Calculated properties

HSE predicts that scandium zirconium gallium carbide (Sc2ZrGaC) (P4/mmm, #123) (keeping the Sc2TiGaC lattice) (remark: without LO-TO splitting) has a highest Γ-point phonon frequency of 801 1/cm.
r²SCAN gives NaCa2IO6 (P21/c) (remark: without LO-TO splitting) a highest Γ-point phonon frequency of 717 1/cm. Measurements on NaCa2IO6 (P21/c) find a highest zone-centre phonon of 717 cm⁻¹ (powder, Raman).
PBEsol+U predicts that sodium platinum oxide (Na2PtO2) (P-3m1, #164) (remark: without LO-TO splitting) has a highest Γ-point phonon frequency of 398 1/cm.
PET-OMat-S (machine-learned potential) gives Ba3PbW2O6F8 (P1) (remark: without LO-TO splitting) a highest Γ-point phonon frequency of 910 1/cm.
HSE06+D3(BJ) predicts that Lu2S2BrI (Pmm2, #25) (remark: without LO-TO splitting) has a highest Γ-point phonon frequency of 334 1/cm.
r²SCAN gives ullmannite-type BiIrTe (remark: without LO-TO splitting) a highest Γ-point phonon frequency of 182 1/cm.
MACE-MPA-0 (machine-learned potential) predicts that intermetallic HfTiMoCo (P4mm, #99) (keeping the HfTiMoPt lattice) (remark: without LO-TO splitting) has a highest Γ-point phonon frequency of 220 1/cm.
PET-OMat-S (machine-learned potential) gives Ti4AlC2N3 (R3m) (remark: without LO-TO splitting) a highest Γ-point phonon frequency of 699 1/cm.